{"formula": "chromium sulfur bromide (CrSBr)", "sg": "#59", "xc": "r2SCAN+rVV10 fit to orders", "magnon bandwidth W from a fit to the energies of magnetic configurations [meV]": 81, "Curie–Weiss temperature ΘCW from exchange parameters fitted to magnetic orderings [K]": 330, "mean-field magnetic ordering temperature from energy mapping [K]": 330, "experiment": "highest magnon energy = 45 meV (roughly, by inelastic neutron scattering, on single crystals)"}